DFT results

Formula	Symmetry	Method	Result	measured
Ni2Fe3Nb(PO4)6	R3	r2SCAN+U	∂Eg/∂p 25.5 meV/GPa; calculated volume deformation potential of the band gap aV -3.54 eV; calculated change in the smallest direct energy gap per unit volumetric strain -3.54 eV; slope of ln(magnetic moment) vs. ln(volume) 0.02; K 139 GPa	-
Cs2RbAlSb2	Ibam	r2SCAN+rVV10	∂Eg/∂p 246 meV/GPa; calculated volume deformation potential of the band gap aV -3.35 eV; calculated change in the smallest direct energy gap per unit volumetric strain -3.36 eV; K 13.6 GPa	-
CrSrO4	I41/amd, No. 141	DFT-r2SCAN	∂Eg/∂p -7.1 meV/GPa; calculated volume deformation potential of the band gap aV 0.46 eV; calculated change in the smallest direct energy gap per unit volumetric strain 0.46 eV; K 65.4 GPa	CrSrO4 (P21/c): pressure slope of the gap 17 meV/GPa (give or take 5, of the indirect edge, by optical absorption, on a single crystal)
ZnCaBaO3	Cmcm, No. 63	DFT-r2SCAN	∂Eg/∂p 73.3 meV/GPa; calculated volume deformation potential of the band gap aV -4.54 eV; calculated change in the smallest direct energy gap per unit volumetric strain -4.54 eV; K 61.9 GPa	-